DFT (r2SCAN) predicts that ZrNbMo (No. 74) (remark: metallic, and in good metals electrons carry most of the heat) has an electronic thermal conductivity by Wiedemann Franz at 300 K of 30 W/(m K), a bulk over shear modulus of 3.25, a longitudinal sound speed of 5.43 km/s, a transverse sound speed of 2.53 km/s, a mean sound speed of 2.85 km/s, a Debye temperature of 317 K and a minimum lattice thermal conductivity of 0.82 W/(m K). DFT (r2SCAN) predicts that CaTi2Ir2 (I4/mmm) (remark: metallic, and in good metals electrons carry most of the heat) has an electronic thermal conductivity by Wiedemann Franz at 300 K of 20 W/(m K), a bulk over shear modulus of 4.05, a longitudinal sound speed of 4.52 km/s, a transverse sound speed of 1.95 km/s, a mean sound speed of 2.20 km/s, a Debye temperature of 244 K and a minimum lattice thermal conductivity of 0.65 W/(m K). DFT (r2SCAN) gives Hf4GaGeC2 (No. 187) (remark: metallic, and in good metals electrons carry most of the heat) an electronic thermal conductivity by Wiedemann Franz at 300 K of 30 W/(m K), a bulk over shear modulus of 1.44, a longitudinal sound speed of 5.15 km/s, a transverse sound speed of 3.09 km/s, a mean sound speed of 3.42 km/s, a Debye temperature of 404 K and a minimum lattice thermal conductivity of 0.99 W/(m K). DFT (r2SCAN) gives LaMn2Si2 (No. 139) (remark: metallic, and in good metals electrons carry most of the heat) an electronic thermal conductivity by Wiedemann Franz at 300 K (PBEsol) of 2.7 W/(m K), a bulk over shear modulus of 1.28, a longitudinal sound speed of 5.69 km/s, a transverse sound speed of 3.52 km/s, a mean sound speed of 3.88 km/s, a Debye temperature of 437 K and a minimum lattice thermal conductivity of 1.0 W/(m K). DFT (r2SCAN) gives Hf3RuZn2 (No. 123) (remark: metallic, and in good metals electrons carry most of the heat) an electronic thermal conductivity by Wiedemann Franz at 300 K of 25 W/(m K), a bulk over shear modulus of 2.08, a longitudinal sound speed of 4.45 km/s, a transverse sound speed of 2.41 km/s, a mean sound speed of 2.69 km/s, a Debye temperature of 309 K and a minimum lattice thermal conductivity of 0.77 W/(m K). DFT (r2SCAN) predicts that Mg4RhPtSi2 (No. 187) (remark: metallic, and in good metals electrons carry most of the heat) has an electronic thermal conductivity by Wiedemann Franz at 300 K of 91 W/(m K), a bulk over shear modulus of 1.50, a longitudinal sound speed of 5.95 km/s, a transverse sound speed of 3.53 km/s, a mean sound speed of 3.91 km/s, a Debye temperature of 455 K and a minimum lattice thermal conductivity of 1.1 W/(m K). Experiment gives CuS2 (Pa-3) a Debye temperature of 388 K (calorimetric, low-temperature specific heat). DFT (r2SCAN) predicts that CuS2 (No. 205) (remark: metallic, and in good metals electrons carry most of the heat) has an electronic thermal conductivity by Wiedemann Franz at 300 K of 22 W/(m K), a bulk over shear modulus of 2.35, a longitudinal sound speed of 5.57 km/s, a transverse sound speed of 2.90 km/s, a mean sound speed of 3.25 km/s, a Debye temperature of 383 K and a minimum lattice thermal conductivity of 0.99 W/(m K). DFT (r2SCAN) predicts that Ti3AlB4 (No. 47) (remark: metallic, and in good metals electrons carry most of the heat) has an electronic thermal conductivity by Wiedemann Franz at 300 K of 27 W/(m K), a bulk over shear modulus of 1.08, a longitudinal sound speed of 10.2 km/s, a transverse sound speed of 6.56 km/s, a mean sound speed of 7.20 km/s, a Debye temperature of 986 K and a minimum lattice thermal conductivity of 2.7 W/(m K). r²SCAN+rVV10 predicts that La4As3S (No. 65) (remark: metallic, and in good metals electrons carry most of the heat) has an electronic thermal conductivity by Wiedemann Franz at 300 K (PBEsol) of 30 W/(m K), a bulk over shear modulus of 1.67, a longitudinal sound speed of 4.78 km/s, a transverse sound speed of 2.76 km/s, a mean sound speed of 3.06 km/s, a Debye temperature of 299 K and a minimum lattice thermal conductivity of 0.62 W/(m K). DFT (r2SCAN) predicts that Sr3Ag2In4 (No. 12) (remark: metallic, and in good metals electrons carry most of the heat) has an electronic thermal conductivity by Wiedemann Franz at 300 K of 19 W/(m K), a bulk over shear modulus of 1.64, a longitudinal sound speed of 3.48 km/s, a transverse sound speed of 2.02 km/s, a mean sound speed of 2.24 km/s, a Debye temperature of 218 K and a minimum lattice thermal conductivity of 0.45 W/(m K). DFT (r2SCAN) predicts that Ti4Co7Si6 (No. 229) (remark: metallic, and in good metals electrons carry most of the heat) has an electronic thermal conductivity by Wiedemann Franz at 300 K of 4.3 W/(m K), a bulk over shear modulus of 1.57, a longitudinal sound speed of 7.82 km/s, a transverse sound speed of 4.59 km/s, a mean sound speed of 5.08 km/s, a Debye temperature of 660 K and a minimum lattice thermal conductivity of 1.8 W/(m K). DFT (r2SCAN) predicts that HoCo2Ge2 (No. 139) (remark: metallic, and in good metals electrons carry most of the heat) has an electronic thermal conductivity by Wiedemann Franz at 300 K (PBEsol) of 42 W/(m K), a bulk over shear modulus of 1.72, a longitudinal sound speed of 4.96 km/s, a transverse sound speed of 2.84 km/s, a mean sound speed of 3.15 km/s, a Debye temperature of 376 K and a minimum lattice thermal conductivity of 0.95 W/(m K).